{"formula": "C10H9NO2Se", "sg": "P-1", "xc": "r2SCAN+rVV10", "E_hull [meV atom⁻¹]": 203, "E_coh [eV per atom]": 5.01, "density ρ [g/cm3]": 1.90}
{"formula": "lead metavanadate (PbV2O6)", "sg": "C2/m", "measured": "PbV2O6 (Pnma): band gap = 2.6 eV", "xc": "DFT-HSE06", "calculated smallest valence-to-conduction band separation at the same k-point [eV]": 3.39, "calculated Eg (with SOC) [eV]": 3.31, "calculated minimum direct band gap with spin-orbit coupling [eV]": 3.33}
{"formula": "BaMgAsF", "sg": "P4/nmm", "case": "n-type carriers", "xc": "r2SCAN with spin–orbit coupling", "Seebeck coefficient α for a doping density of 1e+18/cm³ at 300 K [μV/K]": -400, "Seebeck coefficient α for a doping density of 1e+19/cm³ at 300 K [μV/K]": -211, "Seebeck coefficient α for a doping density of 1e+20/cm³ at 300 K [μV/K]": -71}
{"formula": "MoNi14Cu", "sg": "P4/mmm", "xc": "DFT-r2SCAN", "average QTAIM charge of Mo [e]": 0.72, "average QTAIM charge of Ni [e]": -0.06, "average QTAIM charge of Cu [e]": 0.10}
{"formula": "TiSnSe4", "sg": "C2/m", "xc": "r2SCAN+rVV10", "interband contribution to ε2 at 0.5 eV": 2.3, "interband contribution to ε2 at 0.75 eV": 6.3, "interband contribution to ε2 at 1 eV": 14, "interband contribution to ε2 at 1.25 eV": 12, "interband contribution to ε2 at 1.5 eV": 8.3, "interband contribution to ε2 at 2 eV": 8.8}
{"formula": "NiZr2N2", "sg": "I4/mmm", "xc": "DFT-r2SCAN", "wavelength of the dip in R(λ) [nm]": 460, "R_min at the reflectivity dip [%]": 33}
{"formula": "Cu2MnSe4", "sg": "Imma", "xc": "DFT-r2SCAN", "volume scaling exponent of the magnetic moment": 0.68, "bulk modulus (K) [GPa]": 65.9}
{"formula": "BaIr6In12", "sg": "R-3m", "xc": "DFT-r2SCAN", "average volume per atom [Å^3/atom]": 22}
{"formula": "TlLaTeSe", "sg": "R3m", "xc": "r2SCAN+rVV10 shifted to the HSE06 gap", "calculated offset of the absorption onset above the band gap [eV]": 0.99, "absorption threshold for vertical transitions at α = 10 μm⁻¹ [eV]": 3.15, "absorption coefficient at 589 nm from direct transitions [per μm]": 0.00, "η_max of an ideal 0.5 μm thick solar cell (direct transitions only) [%]": 5.6}
{"formula": "BaCa2Se3", "sg": "P-3m1", "xc": "r2SCAN+rVV10", "Vzz at the Ba nucleus [×10²¹ V/m²]": -5.75, "Ba-site field-gradient asymmetry parameter": 0.00, "magnitude of the Ba quadrupole coupling constant [MHz]": 32.8, "highest Ba NQR frequency [MHz]": 16.4, "Vzz at the Ca nucleus [×10²¹ V/m²]": 0.41, "Ca-site field-gradient asymmetry parameter": 0.00}
{"formula": "RbIn(SeO4)2", "sg": "R-3", "case": "at 300 K", "xc": "DFT-r2SCAN", "heat-carrier mean free path (median) [nm]": 6.2, "median velocity of the phonons responsible for heat conduction [km s⁻¹]": 1.9, "median τph (heat carriers) [ps]": 3.1}
{"formula": "alpha-alumina", "sg": "R-3c", "case": "Hf substituting for Al", "xc": "DD-RSH-CAM", "remark": "further charges may be stable", "transition level ε(0/+) measured from the VBM [eV]": 8.11, "transition level ε(0/+) measured down from the CBM [eV]": 1.95, "transition level ε(-/0) measured from the VBM [eV]": 8.82, "transition level ε(-/0) measured down from the CBM [eV]": 1.23, "transition level ε(3-/-) measured from the VBM [eV]": 9.34, "transition level ε(3-/-) measured down from the CBM [eV]": 0.71}
{"formula": "W4Fe2Ge", "sg": "I4/mmm", "xc": "DFT-r2SCAN", "remark": "the magnetic order is undecided", "highest magnetic moment on any atom [μB]": 2.84, "spontaneous magnetization [T]": 0.61, "Fermi-level spin polarization magnitude [%]": 17}
{"formula": "BaRu2Ge2", "sg": "Fddd", "xc": "DFT-r2SCAN", "shear modulus G [GPa]": 38.8, "elastic modulus (E) [GPa]": 104, "lateral contraction ratio ν": 0.33, "density ρ [g/cm3]": 7.45, "bulk modulus (K) [GPa]": 99.5, "universal anisotropy": 0.88}
{"formula": "Ca2PdF6", "sg": "Cmce", "xc": "DFT-HSE06", "optical permittivity ε_opt": 2.38, "RI": 1.54, "optical birefringence": 0.041, "electronic zero-frequency reflectivity R(0)": 0.046, "αe [Å³ per formula unit]": 9.12}
{"formula": "CrBr2", "sg": "C2/m", "case": "at 300 K", "xc": "r2SCAN+U+rVV10", "κ-weighted median phonon group velocity for transport along the most conductive direction [km s⁻¹]": 2.2, "κ-weighted median phonon lifetime for transport along the most conductive direction [ps]": 8.7}
{"formula": "Y2Fe2C2H", "sg": "Pmmm", "xc": "DFT-r2SCAN", "E_f [eV per atom]": -0.3}
{"formula": "ThSiS", "sg": "I4/mmm", "xc": "HSE06 with spin–orbit coupling", "Seebeck coefficient Sa of the undoped material at 900 K [μV/K]": 58, "intrinsic Scc(600 K) [μV/K]": -11, "intrinsic Scc(900 K) [μV/K]": -22}
{"formula": "CuAl2O4", "sg": "I41/amd", "case": "(211) surface", "xc": "r2SCAN+U", "remark": "may be polar", "surface energy per unit area [J/m²]": 1.7}
{"formula": "Pb2MnSbO8", "sg": "C2/m", "xc": "DFT-r2SCAN", "calculated Eg (with SOC) [eV]": 0.00}
{"formula": "Sb2Se2Te", "sg": "R3m", "case": "-2% [0001] uniaxial strain", "xc": "HSE06+D3(BJ)", "calculated min. direct gap [eV]": 0.364, "strain energy Es [meV atom⁻¹]": 1.579, "applied uniaxial stress (σ > 0 for tension) [GPa]": -0.962}
{"formula": "CaThI4Br2", "sg": "C2", "xc": "PET-MAD-S 1.6+D3(BJ) (machine-learned potential)", "B0 [GPa]": 12}
{"formula": "Ba3Fe2HfO8", "sg": "P-3m1", "xc": "r2SCAN+U", "Néel point [K]": 35, "MFA critical temperature Tc [K]": 48, "Curie–Weiss temperature [K]": -75, "magnon bandwidth [meV]": 5.2, "highest magnon speed [km s⁻¹]": 3.0, "min. magnon speed [km s⁻¹]": 2.4}
{"formula": "amorphous GeO2", "case": "As on Ge's site, mean over sites", "xc": "DFT-HSE06", "remark": "this method missed its lab check; a learned potential made the glass", "vertical (Franck–Condon) 0 → +1 transition level above the VBM [eV]": 1.25, "Ec − E_vert(0→+1) [eV]": 3.97, "vertical (Franck–Condon) -1 → 0 transition level above the VBM [eV]": 1.20, "Ec − E_vert(-1→0) [eV]": 4.03}
{"formula": "MgSn2O5", "sg": "Cmcm", "case": "F on O's site, site 8f at 0 0.05 0.12", "xc": "DFT-HSE06", "transition level ε(0/+) measured from the VBM [eV]": 3.55, "transition level ε(0/+) measured down from the CBM [eV]": 0.05}
{"formula": "SrLa4Al5", "sg": "P4/mmm", "xc": "DFT-r2SCAN", "shear modulus G [GPa]": 26.9, "elastic modulus (E) [GPa]": 67.5, "lateral contraction ratio ν": 0.25, "density ρ [g/cm3]": 4.56, "bulk modulus (K) [GPa]": 45.6, "universal anisotropy": 3.0}
{"formula": "Rb2KPa3S8", "sg": "R3m", "xc": "r2SCAN+rVV10", "spontaneous magnetization [T]": 0.051, "Fermi-level spin polarization [%]": 100}
{"formula": "Magnéli phase trivanadium pentoxide", "sg": "P2/c", "case": "(001) facet", "xc": "r2SCAN+U", "NH3 adsorption energy at a metal or metalloid cation site [eV]": -1.36}
{"formula": "Pd5ZnS", "sg": "P4/mmm", "xc": "DFT-r2SCAN", "average QTAIM charge of Pd [e]": -0.04, "average QTAIM charge of Zn [e]": 0.58, "average QTAIM charge of S [e]": -0.38}
{"formula": "MnAl6", "sg": "Cmcm", "case": "face: (1 1 0)", "xc": "a learned potential, on slabs that it relaxed and DFT didn't", "area-weighted surface energy of the Wulff shape (MLIP-relaxed slabs, no DFT relaxation) [J/m²]": 1.50, "fractional contribution of the dominant facet family to the Wulff surface area, using MLFF-relaxed rather than DFT-relaxed slabs [%]": 34, "equilibrium morphology flatness from MLFF-optimised slabs without DFT re-optimisation": 1.04, "equilibrium crystal shape (ECS) elongation from MLFF-relaxed slabs without DFT relaxation": 1.03, "sphericity of the equilibrium crystal shape from slabs relaxed with a machine-learning potential rather than DFT": 0.98, "proportion of the equilibrium habit covered by {110} faces, based on MLP-relaxed slabs without DFT re-relaxation [%]": 2}
{"formula": "Co2Ti3Nb(PO4)6", "sg": "R3", "xc": "r2SCAN+U", "11 component of the elastic stiffness tensor in Voigt notation [GPa]": 235, "12 component of the elastic stiffness tensor in Voigt notation [GPa]": 110, "13 component of the elastic stiffness tensor in Voigt notation [GPa]": 87.1, "33 component of the elastic stiffness tensor in Voigt notation [GPa]": 167, "44 component of the elastic stiffness tensor in Voigt notation [GPa]": 52.8, "14 component of the elastic stiffness tensor in Voigt notation [GPa]": -5.6}
{"formula": "Sr10Ca2Al14O32Te", "sg": "I-4", "case": "(100) surface", "xc": "DFT-r2SCAN", "remark": "perhaps lowered by a distortion", "surface energy per unit area [J/m²]": 1.2}